Formula, Symmetry, Case, Method, Remark, Result, lab value
InAsSe3, "C2/m, No. 12", Mg_In center, DFT-HSE06, further charges may be stable, trap level E_t − E_v (-1/0) 0.18 eV; trap depth E_c − E_t (-1/0) 0.69 eV, -
Ru2PtGa3, "P4/mmm, No. 123", "Co_Ru center, 1 out of 8", DFT-r2SCAN, doubtful, energy of substitution 0.51 eV, -
AgSn3Cl7, "P21, No. 4", -, r²SCAN+rVV10, -, first-neighbor distance r(Ag–Cl) 2.50 Å; first-neighbor distance r(Sn–Cl) 2.52 Å, -
corundum-type Co4Nb2O9, -, -, RPBE, -, atomic volume 11.3 Å3/atom, volume = 10.96 Å³/atom (diffraction)
Ba2AuP, "I4/mmm, No. 139", -, DD-RSH-CAM, -, calculated electronic band gap 0.87 eV, -
Cs2SiS3, "C2/m, No. 12", -, DFT-HSE06, -, calculated electronic band gap 4.07 eV, -
LaIrSb, P-62m, -, DFT-r2SCAN, -, calculated E_gap with SO coupling 0.00 eV, -
MgAlON, "Pca21, No. 29", "neutral V_N center, N-rich chemical potentials", DFT-r2SCAN, -, defect formation energy without geometry optimisation 6.10 eV; ΔM_net 1 Bohr magnetons, -
Na3AlV2O8, "P-3m1, No. 164", -, DFT-r2SCAN, -, electron density-of-states effective mass 16 m₀; effective DOS N_c (T = 300 K) 1.7e+21 per cm³; energy of the next conduction band above the lowest one 0.00 eV; hole effective mass 2.6 m₀; hole DOS effective mass 6.1 m₀; effective density of states for holes at T = 300 K 3.8e+20 per cm³, -
Li3Cr2NpS6, "C2/m, No. 12", -, r²SCAN shifted to the HSE06 gap, -, "refractive index at 589 nm in a direction 32° from the a axis 2.67; RI (λ = 589 nm, ⊥ ab plane) 2.63; n(589 nm) at 32° from the b axis 3.29", -
CuSn2As3 (010), "Cc, No. 9", -, RPBE, -, OH adsorption energy (RPBE) -0.07 eV; OOH adsorption energy (RPBE) 3.35 eV; OH adsorption energy minus OOH adsorption energy using the RPBE functional -3.422 eV, -
ordered MgHf0.5Ti0.5O3, "R3, No. 146", -, DFT-r2SCAN, -, magnetic moment 0.00 μ_B/atom, -
Cs2ZrSb2, "Ibam, No. 72", -, r²SCAN+rVV10, -, per-atom electron population of the occupied Sb(5p) states 4.2; occupied Sb 5p band centre relative to the VBM -1.56 eV, -
Ge(TeO3)2, "P21/c, No. 14", -, DFT-r2SCAN, -, "r2SCAN-BTE κ_l ∥ a at 300 K 11.23 W/(m·K); r2SCAN lattice thermal conductivity κ_L in the b direction at 300 K from the phonon Boltzmann equation 4.57 W/(m·K); κ_ph ∥ c (300 K, BTE, r2SCAN) 7.33 W/(m·K); phonon mean free path at 50% cumulative lattice thermal conductivity at 300 K (BTE, r2SCAN) 59.7 nm; direction-averaged phonon thermal conductivity of the isotopically pure crystal at 300 K from the Boltzmann transport equation with r2SCAN 7.48 W/(m·K); τ_4ph⁻¹/τ_tot⁻¹ for heat-carrying modes (r2SCAN-BTE, T = 300 K) 6.0 %", -
LiNO3, "R-3c, No. 167", -, SCAN, -, E_form -1.05 eV per atom, "formation enthalpy = -482.9 kJ/mol, or -1.001 eV/atom (298.15 K, National Bureau of Standards evaluation of thermochemical measurements)"
NiGaSn, "R-3m, No. 166", -, DFT-r2SCAN, -, magnetic moment 0.00 μ_B/atom, -
LaP3O9, C2221, -, DFT-r2SCAN, -, frequency of the highest polar LO mode 1353 cm⁻¹, -
AlN, -, Sn_Al center, r²SCAN with HSE06 band edges, -, "ZPL position for hole capture by a center of charge -1 4.44 eV; Franck-Condon shift d_FC for capture of a hole by a center of charge -1 1.09 eV; average phonon energy ⟨ħω⟩ for hole trapping at a defect of charge -1 63 meV; S (Huang–Rhys, lower bound) for h⁺ capture at q = -1 17.4; crossing-point barrier for nonradiative multiphonon hole capture by the center in charge state -1 2.57 eV; luminescence peak if a centre of charge -1 captures a hole radiatively 3.35 eV", -
Cs3Ac3PaS8, "R-3m, No. 166", -, r²SCAN+rVV10 shifted to the HSE06 gap, -, calculated excess of the optical onset over the energy gap 0.65 eV; direct absorption edge (α = 10 μm⁻¹) 4.75 eV; α_direct at λ = 589 nm 0.23 per μm; ideal PCE at 0.5 μm absorber thickness (direct transitions only) 9.3 %, -
Ti3VC4, "Cmmm, No. 65", -, DFT-r2SCAN, -, "temperature coefficient of resistivity at 300 K 0.47 % per K; electrical resistivity at 77 K 1.8 μΩ·cm; 8 nm wire resistivity at 300 K along the best of three axes 28 μΩ·cm; current-weighted MFP at 300 K 5.5 nm; transport relaxation time τ_tr (Drude model, 300 K) 9.2 fs; Wiedemann–Franz estimate of κ_e at T = 300 K 30 W/(m·K)", -
CsLaIn2Cl6, R3, -, DFT-PBEsol, -, stiffness matrix element C13 9.94 GPa; stiffness matrix element C33 10.30 GPa; stiffness matrix element C44 4.07 GPa; Poisson's ratio (Hill) 0.424; polycrystalline longitudinal elastic wave velocity v_l 2.122 km s⁻¹; polycrystalline transverse sound velocity 0.771 km s⁻¹, -
IrRhP2S2, "P21, No. 4", -, DFT-r2SCAN, doubtful, orientationally averaged effective hole mass (harmonic average) 0.582 m₀, -
Na3IBr2, Immm, -, r²SCAN+rVV10 shifted to the HSE06 gap, -, direct absorption edge (α = 1 μm⁻¹) 5.02 eV; calculated excess of the optical onset over the energy gap 0.27 eV; direct absorption edge (α = 10 μm⁻¹) 5.98 eV; α_direct at λ = 589 nm 0.00 per μm; ideal PCE at 0.5 μm absorber thickness (direct transitions only) 0.0 %, -
Rb2NiFeS4, "Fddd, No. 70", -, r²SCAN+rVV10 shifted to the HSE06 gap, -, calculated excess of the optical onset over the energy gap 0.05 eV; direct absorption edge (α = 10 μm⁻¹) 1.34 eV; α_direct at λ = 589 nm 31 per μm; ideal PCE at 0.5 μm absorber thickness (direct transitions only) 31.3 %, -